Computed values

Compound; Symmetry; Theory; Formation enthalpy [eV atom⁻¹]; experimental value
Cl4 Ga1 Hg1; C2/m, No. 12; rev-vdW-DF2; -1.02; -
TiMoN2; R-3m; r²SCAN+rVV10; -1.16; -
K2 Li4 Te3; P4/nmm, No. 129; r2SCAN meta-GGA; -1.24; -
YAgMgCl6; P312; r²SCAN+rVV10; -2.07; -
beta-Si3N4; -; PET-OMat-S (machine-learned potential); -1.16; formation enthalpy -828 kJ/mol (powder, 298.15 K, fluorine combustion calorimetry)
B2 Mg1 O4; C2, No. 5; r²SCAN0; -2.78; -
La2 Mg1 Si2; P4/mbm, No. 127; r²SCAN+rVV10; -0.73; -
F4 Hf1 O1 Rb2; Pnma, No. 62; r²SCAN+rVV10; -3.58; -
Mn2 S1 Se1; R3m, No. 160; r2SCAN meta-GGA; -1.02; -
Cu1 Li1 O8 Re2; F-43m, No. 216; r2SCAN meta-GGA; -1.67; -
B2 Ba2 Mg1 O6; R-3m, No. 166; GGA-PBE; -2.76; -
CsGeICl2; Cm; r2SCAN meta-GGA; -1.32; -